Calculated properties

delafossite CuAlO2 [R-3m] by DFT-HSE06 => theoretical energy band gap 3.5 eV
MgMn₂Ni₄Si [#166] by optB88-vdW => theoretical energy band gap 0.0 eV
Sr2GaNbO6 [R-3] by DFT-r2SCAN => theoretical energy band gap 3.9 eV [measured: Sr2GaNbO6 (I4/m): band gap 3.8 eV (powder, diffuse reflectance)]
cadmium selenide [#36] by DFT-PBEsol => theoretical energy band gap 0.5 eV [measured: CdSe (phase not stated): band gap 1.7 eV (bulk macrocrystals)]
aluminum arsenite [#62] by DD-r2SCANH with spin-orbit coupling => theoretical energy band gap 5.7 eV
lithium orthoniobate [#194] by DFT-r2SCAN => theoretical energy band gap 3.8 eV
Ge₇Sn₅ [#5], +3% equibiaxial strain in (010), other strain components zero by DFT (LDA) => theoretical energy band gap 0.0 eV
MgAl2S4 [Pc] by r2SCANh => theoretical energy band gap 5.0 eV [measured: MgAl2S4 (Pnma): optical gap 4.33 eV (at 13 K, by optical absorption, on a single crystal)]
AuNaTe [#63] by HSE06 with spin-orbit coupling => theoretical energy band gap 1.9 eV
HgPtSeS [P21] by HSE06 with spin-orbit coupling => theoretical energy band gap 1.7 eV
Li₂MnS₂ [#24] by DFT-HSE06 => theoretical energy band gap 3.9 eV
Y2MnFeO6 [P21/c] by r2SCAN+U => theoretical energy band gap 1.2 eV
Pb2Mg5Se7 [C2/m] by DFT-HSE06 => theoretical energy band gap 2.4 eV
AgCl₆Cs₂Mo [#225] by DFT-HSE06 => theoretical energy band gap 2.7 eV
F₂O₄SSn₂ [#15] by DFT-HSE06 => theoretical energy band gap 4.7 eV
Cs₃SSe₂ [#189] by DFT-HSE06 => theoretical energy band gap 1.9 eV
12R-F₆FeLiRb₂ by r2SCAN+U => theoretical energy band gap 3.5 eV
Ge₃Li₂N₄O [#4] by DFT-HSE06 => theoretical energy band gap 4.4 eV
RbAuSnTe3 [P4cc] by DFT-HSE06 => theoretical energy band gap 1.5 eV
Ca₃Li₄N₆Si₂ [#12] by DFT-HSE06 => theoretical energy band gap 3.5 eV
zinc-blende beryllium sulfide [#216], at 6 gigapascals by HSE06@PBE => theoretical energy band gap 3.9 eV [measured: BeS (F-43m) at ambient pressure: band gap 5.5 eV]
Br₂₀Ca₅Cs₆Tl₄ [#1] by r2SCAN+rVV10 => theoretical energy band gap 4.5 eV
AlCd₂CuTe₄ [#82] by DFT-HSE06 => theoretical energy band gap 1.7 eV
wurtzite boron nitride, (10-10) plane strained biaxially by -1.2% by GW (G0W0 from PBE) => theoretical energy band gap 6.7 eV [measured: unstrained BN (phase not stated): band gap 6.4 eV (300 K, indirect)]
Ge2As2Te5 [P-3m1], at 2 GPa by HSE06@PBE => theoretical energy band gap 0.4 eV
O₄TaTi [#65] by DFT-PBE => theoretical energy band gap 0.0 eV
RbS₂Sc [#166] by DFT-HSE06 => theoretical energy band gap 2.8 eV
hafnium pentatelluride [#63] by DFT-HSE06 => theoretical energy band gap 0.0 eV [measured: band gap 0.01 eV (single crystal, 4.2 K, magneto-infrared Landau level spectroscopy)]
strontium tungstate [#63] by DFT-HSE06 => theoretical energy band gap 6.2 eV
LuTiSi2O7 [C2/c] by DFT-HSE06 => theoretical energy band gap 2.9 eV
T2-Al₂C₂Mg by revPBE => theoretical energy band gap 1.7 eV
B1 yttrium arsenide, (001) plane strained biaxially by -1.5% by DFT-r2SCAN => theoretical energy band gap 0.0 eV